Computed values

According to r2SCAN+rVV10, melt-quenched amorphous TiYZrOx (Ti:Y:Zr = 39:35:26) (remark: a learned potential made the glass; this method failed its lab check; its conductivities tend to be low) has a vibrational thermal conductivity at 100 K in the Allen–Feldman model of 0.488 W/m·K, a vibrational thermal conductivity at 150 K in the Allen–Feldman model of 0.690 W/m·K, a vibrational thermal conductivity at 200 K in the Allen–Feldman model of 0.834 W/m·K, a vibrational thermal conductivity at 250 K in the Allen–Feldman model of 0.936 W/m·K, a vibrational thermal conductivity at 400 K in the Allen–Feldman model of 1.10 W/m·K and a vibrational thermal conductivity at 500 K in the Allen–Feldman model of 1.15 W/m·K.

According to r2SCAN meta-GGA, SrGa2(P2O7)2 (P-1) (at 600 K) has a frequency at 50% cumulative lattice thermal conductivity of 93 cm^-1 and a frequency at 90% cumulative lattice thermal conductivity of 378 cm^-1.

According to r2SCAN meta-GGA, rhombohedral LiIrPb2O6 (#146) has an elastic tensor component C33 of 67.37 GPa, an elastic tensor component C44 of 32.36 GPa, a Hill-averaged Poisson ratio of 0.281, a longitudinal wave speed cL in a polycrystal of 3.531 km s⁻¹, a vt (polycrystal) of 1.947 km s⁻¹ and a θD^el of 277.8 K.

According to r2SCAN+U, monoclinic CuZn3W4O16 (#3) has a width of the fully spin-polarized energy window below the VBM of 0.19 eV and a CBM offset between the two spin channels of 1.39 eV.

At the r2SCAN meta-GGA level, orthorhombic Ce2CmN3 (#71) shows a size of the spin moment per cerium atom with spin-orbit interaction included of 0.53 μ_B and a size of the spin moment μS per curium atom with spin-orbit interaction included of 6.31 μ_B.

When V2O5 (Pmmn) is measured, the smallest direct gap is 2.3 eV (powder, diffuse reflectance). At the HSE06 hybrid DFT level, monoclinic V2O5 (#12) shows a calculated smallest direct gap of 3.31 eV.

According to HSE06 hybrid DFT, triclinic C11H15ClN4O2 (#2) has a calculated smallest direct gap of 3.10 eV and a bandgap calculated with spin–orbit coupling (SOC) of 3.09 eV.

According to r2SCAN meta-GGA, triclinic Na6RuF12 (#2) has an electron density-of-states effective mass of 16 mₑ, an effective density of states in the conduction band at 300 K of 1.6e+21 per cm³, a ΔE to next CB (same spin) of 0.17 eV, an energy separation to the opposite-spin conduction band minimum of 2.31 eV, a hole DOS mass mdh of 21 mₑ and a 300 K effective density of valence-band states NV of 2.5e+21 per cm³.

As measured, Na2NiFeF7 (Imma) has a saturation moment per atom of 0.136 μB (weberite type). At the r2SCAN+U level, orthorhombic Na2NiFeF7 (#74) shows a net spin moment of 0.27 μB per atom.

At the r2SCAN meta-GGA level, monoclinic Ga2SeS2 (#9) (at 300 kelvin) shows a median mean free path of heat carriers of 93 nm, a median group velocity of heat-carrying phonons of 2.2 km s⁻¹ and a median heat-carrier lifetime of 39 ps.

At the r2SCAN+rVV10 level, triclinic C9H12N4S (#2) shows a S 3p orbital occupancy per atom of 4.4 and a sulfur 3p band centre (filled states only, valence band top at zero) of -1.07 eV.

At the r2SCAN+rVV10 level, BaPbO3(121) grown on KLuS2(10-14) shows an interface separation energy of 1.21 J/m^2 and a shortest nearest-neighbor distance across the interface of 1.65 Å.

According to r2SCAN+rVV10 shifted to the HSE06 gap, C10H12Cl2CuN4O2 (P-1) has a n(0) of 1.91, an ε∞ of 3.63, a refractive index n (λ = 589 nm) of 2.06, a double refraction at long wavelengths of 0.598, a Δn at 589 nm of 0.803 and a direct-transition absorption onset at α = 1 × 10⁴ cm⁻¹ of 2.52 eV.

At the r2SCAN meta-GGA level, orthorhombic Y2Cu2Al (#71) shows a net spin moment of 0.09 μB per atom.

At the r2SCAN meta-GGA level, trigonal Ba3ZnTe2O9 (#164) (remark: has imaginary modes; may be too low, without LO-TO splitting) shows a maximum phonon wavenumber of 661 cm^-1.

According to r2SCAN+rVV10, orthorhombic CH5N3 (#19) has a H–N nearest-neighbor distance of 1.02 Å and a C–N nearest-neighbor distance of 1.19 Å.

At the r2SCAN+rVV10 level, orthorhombic BaMgS2 (#59) shows an energy above the convex hull of 18 meV atom⁻¹, an E_coh per atom of 4.60 eV/atom and a mass density of 3.72 g/cm³.

According to r2SCAN meta-GGA, CaAlGe (P63/mmc) has an interband contribution to ε2 at 3 eV of 17 and an interband contribution to ε2 at 5 eV of 6.6.

According to r2SCAN+rVV10, triclinic NiC8H12S4 (#2) has an average volume of nickel atoms by Bader partitioning of 13.5 Å³, an average volume of carbon atoms by Bader partitioning of 10.0 Å³, an average volume of hydrogen atoms by Bader partitioning of 6.3 Å³ and an average volume of sulfur atoms by Bader partitioning of 25.5 Å³.

At the r2SCAN meta-GGA level, the (110) surface of Cu (Fm-3m) (ending in half a plane of Cu over Cu) shows an average surface stress (fxx + fyy)/2 (positive in tension) of 1.7 N/m.

According to r2SCAN+U, triclinic Fe(SO4)F (#2) has a single-crystal elastic constant C45 of -17.7 GPa, a single-crystal elastic constant C46 of -7.0 GPa and a single-crystal elastic constant C56 of 6.9 GPa.

According to r2SCAN meta-GGA, tetragonal Pd5PtCu4 (#123) has a single-crystal elastic constant C11 of 259 GPa, a single-crystal elastic constant C12 of 126 GPa, a single-crystal elastic constant C13 of 174 GPa, a single-crystal elastic constant C33 of 194 GPa, a single-crystal elastic constant C44 of 94.7 GPa and a single-crystal elastic constant C66 of 47.3 GPa.

According to PET-OMat-S (machine-learned potential), monoclinic Ca2Cu3PdGe2P2 (#5) has a lowest ω_opt(Γ) (< 0 if imaginary) of 64.08 cm^-1.

According to r2SCAN meta-GGA, hexagonal CaAlAsO (#186) has a ΔEf of -2.07 eV/atom.